First-principles data

| crystal | symmetry | system | method | remark | result | expt. |
|---|---|---|---|---|---|---|
| triclinic AuLu3O6 | P-1, #2 | - | DFT (r2SCAN) | - | mean electron effective mass 2.00 electron masses | - |
| hexagonal Al3Zr5N | P63/mcm, #193 | - | DFT (r2SCAN) | - | colour CIELAB (L*) 77; colour CIELAB (a*) 1; colour CIELAB (b*) 3; colour CIELAB (C*) 3 | - |
| orthorhombic Lu3BC3 | Cmcm, #63 | electron transport | r2SCAN with spin–orbit coupling | The undoped crystal's own electrons and holes change the coefficient by 10 μV/K or more up to 10²¹ per cm³ at 300 K, up to 10²¹ at 600 K and up to 10²¹ at 900 K, and the second set's often at heavier doping and lower temperature too. Those values hang on the overlap, and on giving electrons and holes the same relaxation time. r2SCAN can close a real gap | Seebeck coefficient at 300 K (doping 1e+18 per cm³) -4 μV/K; Seebeck coefficient at 300 K (doping 1e+20 per cm³) -5 μV/K; Seebeck coefficient at 300 K (doping 1e+21 per cm³) -4 μV/K | - |
| orthorhombic SnAlTi6 | Pmm2, #25 | - | PBEsol+DMFT | - | largest lasting moment of a d shell in the paramagnet 0.227 μB; largest instantaneous moment of a d shell 1.685 μB; mass enhancement of the quasiparticles 1.264 | - |
| CrCo2Zn | P4/mmm | - | DFT (r2SCAN) | - | largest spin moment within a sphere 1.79 μB | - |
| orthorhombic CdMg2Se2Te | Cmc21, #36 | (100) surface, 19.6 Å film | DFT (PBEsol) | - | surface electron affinity 3.84 eV | - |
| rhombohedral Zn2CdBeS4 | R3m, #160 | +3% biaxial strain in the (0001) plane, other dimensions held | optB88-vdW | - | calculated smallest direct gap 1.647 eV | - |
| tetragonal InRu3Ta2 | P4/mmm, #123 | - | PET-MAD-S 1.6 (machine-learned potential) | - | bulk modulus 172 GPa | - |
| tetragonal Al2Au3Fe | P4/mmm, #123 | - | DFT (r2SCAN) | - | density of states within about 0.4 eV of the Fermi level 0.440 states/eV per atom; spin polarisation near the Fermi level -43.76 %; largest spin moment on one atom 3.144 μB | - |
| ZrRh2Au | P4/mmm | - | PET-OMat-S (machine-learned potential) | - | lowest optical phonon at the zone centre (negative if imaginary) 120.8 cm⁻¹ | - |
| 2H-vanadium(IV) selenide | - | neutral interstitial oxygen (O(i)), 24-atom cell | N12 | doubtful: the moment doesn't fit the electron count, so bands are partly filled on this k-mesh | net spin moment of the cell 4.812 μB; largest spin moment on one atom 0.796 μB | - |
| orthorhombic Zn3Ba2 | Immm, #71 | - | DFT (r2SCAN) | - | field gradient Vzz (Ba) -2.66 ×10²¹ V/m²; field gradient's asymmetry (Ba) 0.20; quadrupole coupling size (Ba) 15.2 MHz; highest NQR line (Ba) 7.63 MHz | - |
| amorphous SiO2–Y2O3–Al2O3 (63.9 mol% SiO2, 21.1 mol% Y2O3, 15 mol% Al2O3) | - | - | r2SCAN+rVV10 | a learned potential made the glass | density 3.51 g/cm³ | - |
| trigonal diarsenic triselenide (As2Se3) | P-3m1, #164 | - | r2SCAN+rVV10 | - | energy above hull 39 meV/atom; cohesive energy 2.94 eV/atom; density 5.50 g/cm³ | As2Se3 (amorphous): density 4.62 g/cm³ (bulk glass); As2Se3 (phase not stated): cohesive energy 2.93 eV per atom (heats of formation) |
| triclinic C11H11BF2O3S | P-1, #2 | - | hybrid DFT (HSE06) | - | calculated least direct gap 3.10 eV; calculated band gap with spin-orbit coupling 3.00 eV | - |
| amorphous Ge40S32Se28 | - | - | r2SCAN+rVV10 | a learned potential made the glass; this method failed its lab check; its conductivities tend to be low | Allen-Feldman thermal conductivity (600 K) 0.205 W/(m K) | - |
| hexagonal La2HTe2F | P-6m2, #187 | - | DFT (r2SCAN) | - | field gradient Vzz (F) -5.50 ×10²¹ V/m²; field gradient's asymmetry (F) 0.00 | - |
| orthorhombic CoTlFr2F6 | Immm, #71 | - | r2SCAN+U | - | electrons per atom (filled shells, F 2p) 5.7; band centre from the valence band top (filled shells, F 2p) -2.72 eV | - |
| beta-NaFeO2-type cadmium germanium nitride | - | - | DFT (r2SCAN) | - | formation energy -0.11 eV per atom | - |
| tetragonal sodium monosulfide (Na2S) | P42/mnm, #136 | - | OFR2 | - | volume 27.1 Å³ per atom | Na2S (Fm-3m): volume 23.39 Å³/atom (diffraction) |
| tetragonal AgRu4Nb3 | I4/mmm, #139 | on the lattice of Nb3Ru4Cu | DFT (PBEsol) | - | resistivity at 300 K 42.0 μΩ cm | - |
| orthorhombic Ga9Mn2Sc3 | Immm, #71 | - | DFT (r2SCAN) | - | nearest neighbours (Ga–Ga) 2.47 Å; nearest neighbours (Mn–Ga) 2.59 Å; nearest neighbours (Sc–Ga) 2.95 Å | - |
| tetragonal SnBe2SiAs4 | I-4, #82 | beryllium-site vacancy (V(Be)), site 2c at 0 0.5 0.25 | r2SCAN with HSE06 band edges | further charges may be stable | zero phonon line (electron capture at charge 0) 0.89 eV; relaxation energy (electron capture at charge 0) 0.89 eV; mean phonon energy (electron capture at charge 0) 14 meV; lower bound on the Huang Rhys factor (electron capture at charge 0) 63.1; classical barrier to nonradiative capture (electron capture at charge 0) 0.00 eV | - |
| La2Pd4Sn3Sb | P-4m2 | - | DFT (r2SCAN) | - | states at the Fermi level per eV per atom of its element (La 5d) 0.86; states at the Fermi level per eV per atom of its element (La 4f) 0.12; states at the Fermi level per eV per atom of its element (Pd 4d) 0.29; states at the Fermi level per eV per atom of its element (Sn 5s) 0.075; states at the Fermi level per eV per atom of its element (Sn 5p) 0.53; states at the Fermi level per eV per atom of its element (Sb 5s) 0.095 | - |
| KMgAsCl6 | P312 | - | PET-MAD-S 1.6 (machine-learned potential) | - | lowest optical phonon at the zone centre (negative if imaginary) 60.69 cm⁻¹ | - |
| cubic AuNi4Lu | F-43m, #216 | - | DFT (r2SCAN) | - | interband ε2 (3 eV) 7.8; interband ε2 (5 eV) 6.4 | - |
| monoclinic In2ZnCu2S5 | Cm, #8 | zinc-on-indium antisite (Zn(In)), site 2a at 0.8 0 0.82 | r2SCAN with HSE06 band edges | - | transition level above valence band (0/-1) 0.09 eV; transition level below conduction band (0/-1) 1.07 eV | - |
| hexagonal lanthanum(III) fluoride (LaF3) | P63cm, #185 | hole carriers | r2SCAN with spin–orbit coupling | - | highest power factor over relaxation time (300 K) 8.4 ×10¹⁰ W/(m K² s); highest power factor over relaxation time (600 K) 18 ×10¹⁰ W/(m K² s); highest power factor over relaxation time (900 K) 19 ×10¹⁰ W/(m K² s) | - |
| tetragonal SnMg2ScC | P4/mmm, #123 | - | DFT (r2SCAN) | - | elastic constant (C11) 152 GPa; elastic constant (C12) 47.7 GPa; elastic constant (C13) 45.5 GPa; elastic constant (C33) 187 GPa; elastic constant (C44) 59.3 GPa; elastic constant (C66) 55.0 GPa | - |
| MgCu15Zn4 | P4/mmm | - | DFT (r2SCAN) | - | width of hyperbolic range 0.00 eV; mean interband ε2 from 800 to 2500 nm 7.9 | - |
| trigonal TiHfN | P3m1, #156 | - | DFT (r2SCAN) | - | calculated band gap 0.00 eV | - |
| tetragonal Zn3MnSc4 | P4/mmm, #123 | - | DFT (r2SCAN) | - | states at the Fermi level 0.92 per eV per atom | - |